With DFT (r2SCAN), we obtain for TaMnGa4Al2 (space group #123) a maximum magnetic moment on an individual atom of 3.10 μB, a volume magnetization μ_0M of 0.00 T, an abs((N_↑ − N_↓)/(N_↑ + N_↓)) at E_F of 0.00 % and an energetic preference for ferromagnetism over the lowest-lying alternative ordering of -34 meV per magnetic atom.

With r2SCAN+rVV10, we obtain for Ti2AsF (space group #166) (remark: the magnetic order is undecided) a maximum magnetic moment on an individual atom of 0.49 μB, a volume magnetization μ_0M of 0.00 T, an abs((N_↑ − N_↓)/(N_↑ + N_↓)) at E_F of 0.00 % and an energetic preference for ferromagnetism over the lowest-lying alternative ordering of 0.0 meV per magnetic atom.

Calculations on orthorhombic FeGaO3 with DFT (r2SCAN) yield a maximum magnetic moment on an individual atom of 3.73 μB, a volume magnetization μ_0M of 0.00 T and an energetic preference for ferromagnetism over the lowest-lying alternative ordering of -246 meV per magnetic atom. Measurements on it find an ordered moment of 3.9 μB (for Fe, Fe1 site) and a saturation moment per atom of 0.09 μB (orthorhombic Pc2_1n, ceramic, 5 K, vibrating sample magnetometry).

Calculations on FeSO4·4H2O (space group #14) with r2SCAN+U+rVV10 (remark: the magnetic order is undecided) yield a maximum magnetic moment on an individual atom of 3.51 μB, a volume magnetization μ_0M of 0.00 T and an energetic preference for ferromagnetism over the lowest-lying alternative ordering of 0.0 meV per magnetic atom.

Calculations on CmPS3 (space group #167) with r2SCAN+rVV10 yield a maximum magnetic moment on an individual atom of 6.71 μB, a volume magnetization μ_0M of 0.00 T, an abs((N_↑ − N_↓)/(N_↑ + N_↓)) at E_F of 0.00 % and an energetic preference for ferromagnetism over the lowest-lying alternative ordering of -5 meV per magnetic atom.

With DFT (r2SCAN), we obtain for CoPd2 (space group Immm) a maximum magnetic moment on an individual atom of 2.28 μB, a volume magnetization μ_0M of 0.77 T, an abs((N_↑ − N_↓)/(N_↑ + N_↓)) at E_F of 59 % and an energetic preference for ferromagnetism over the lowest-lying alternative ordering of 70 meV per magnetic atom.

With r2SCAN+rVV10, we obtain for Ca5CAs2 (space group P21/c) a maximum magnetic moment on an individual atom of 0.11 μB.

With DFT (r2SCAN), we obtain for CuZr2O5 (space group #19) a maximum magnetic moment on an individual atom of 0.67 μB, a volume magnetization μ_0M of 0.00 T and an energetic preference for ferromagnetism over the lowest-lying alternative ordering of -4 meV per magnetic atom.

Calculations on Fe2Al (space group P-3m1) with DFT (r2SCAN) yield a maximum magnetic moment on an individual atom of 2.70 μB, a volume magnetization μ_0M of 1.51 T, an abs((N_↑ − N_↓)/(N_↑ + N_↓)) at E_F of 60 % and an energetic preference for ferromagnetism over the lowest-lying alternative ordering of 39.4 meV per magnetic atom.

Calculations on CoCr3N4 (space group #123) with DFT (r2SCAN) yield a maximum magnetic moment on an individual atom of 2.28 μB, a volume magnetization μ_0M of 0.00 T, an abs((N_↑ − N_↓)/(N_↑ + N_↓)) at E_F of 0.00 % and an energetic preference for ferromagnetism over the lowest-lying alternative ordering of -84.2 meV per magnetic atom.

With HSEsol, we obtain for LiGdHg7Cd7Te8Se8 (space group #1) a maximum magnetic moment on an individual atom of 7.01 μB and a volume magnetization μ_0M of 0.08 T.

With DFT (r2SCAN), we obtain for Ba2CoNbO6 (space group #139) (remark: the magnetic order is undecided) a maximum magnetic moment on an individual atom of 2.91 μB, a volume magnetization μ_0M of 0.35 T and an energetic preference for ferromagnetism over the lowest-lying alternative ordering of -2 meV per magnetic atom.

With DFT (r2SCAN), we obtain for BaLaMgRuO6 (space group #82) a maximum magnetic moment on an individual atom of 1.54 μB, a volume magnetization μ_0M of 0.00 T and an energetic preference for ferromagnetism over the lowest-lying alternative ordering of -32 meV per magnetic atom.

With DFT (r2SCAN), we obtain for Mn2Os2O7 (space group #98) a maximum magnetic moment on an individual atom of 4.16 μB, a volume magnetization μ_0M of 0.00 T and an energetic preference for ferromagnetism over the lowest-lying alternative ordering of -137 meV per magnetic atom.

Calculations on Tl2MnCl4 (space group #11) with r2SCAN+rVV10 yield a maximum magnetic moment on an individual atom of 4.19 μB, a volume magnetization μ_0M of 0.00 T and an energetic preference for ferromagnetism over the lowest-lying alternative ordering of -2 meV per magnetic atom.

With DFT (r2SCAN), we obtain for CeIn7(BO3)8 (space group R-3) (remark: the magnetic order is undecided) a maximum magnetic moment on an individual atom of 0.95 μB, a volume magnetization μ_0M of 0.03 T and an energetic preference for ferromagnetism over the lowest-lying alternative ordering of 0.0 meV per magnetic atom.

With DFT (r2SCAN), we obtain for FeNi5Si (space group #123) (remark: the magnetic order is undecided) a maximum magnetic moment on an individual atom of 3.28 μB, a volume magnetization μ_0M of 0.72 T, an abs((N_↑ − N_↓)/(N_↑ + N_↓)) at E_F of 35 % and an energetic preference for ferromagnetism over the lowest-lying alternative ordering of 2.1 meV per magnetic atom.

With DFT (r2SCAN), we obtain for Nb8Tc2O25 (space group #82) (remark: the magnetic order is undecided) a maximum magnetic moment on an individual atom of 0.26 μB, a volume magnetization μ_0M of 0.01 T and an abs((N_↑ − N_↓)/(N_↑ + N_↓)) at E_F of 70 %.

Calculations on YNiH3 (space group Cmcm) with DFT (r2SCAN) yield a maximum magnetic moment on an individual atom of 0.64 μB, a volume magnetization μ_0M of 0.20 T, an abs((N_↑ − N_↓)/(N_↑ + N_↓)) at E_F of 33 % and an energetic preference for ferromagnetism over the lowest-lying alternative ordering of 5 meV per magnetic atom.

With DFT (r2SCAN), we obtain for NaCaNi2Ti8N12 (space group #12) (remark: the magnetic order is undecided) a maximum magnetic moment on an individual atom of 0.75 μB, a volume magnetization μ_0M of 0.06 T, an abs((N_↑ − N_↓)/(N_↑ + N_↓)) at E_F of 44 % and an energetic preference for ferromagnetism over the lowest-lying alternative ordering of 0.0 meV per magnetic atom.

Calculations on LiMo2O4 (space group #74) with r2SCAN+U yield a maximum magnetic moment on an individual atom of 1.68 μB, a volume magnetization μ_0M of 0.00 T and an energetic preference for ferromagnetism over the lowest-lying alternative ordering of -104 meV per magnetic atom.

With DFT (r2SCAN), we obtain for MnRuAs (space group #189) a maximum magnetic moment on an individual atom of 3.90 μB, an abs((N_↑ − N_↓)/(N_↑ + N_↓)) at E_F of 50 % and an energetic preference for ferromagnetism over the lowest-lying alternative ordering of 37 meV per magnetic atom.

Calculations on Mn2IrAg (space group P4/mmm) with revTPSS yield a maximum magnetic moment on an individual atom of 3.45 μB, a volume magnetization μ_0M of 0.00 T, an abs((N_↑ − N_↓)/(N_↑ + N_↓)) at E_F of 0.00 % and an energetic preference for ferromagnetism over the lowest-lying alternative ordering of -397 meV per magnetic atom.

With DFT (r2SCAN), we obtain for CaLa2MoO6 (space group P21/c) a maximum magnetic moment on an individual atom of 1.02 μB, a volume magnetization μ_0M of 0.00 T and an energetic preference for ferromagnetism over the lowest-lying alternative ordering of -2 meV per magnetic atom.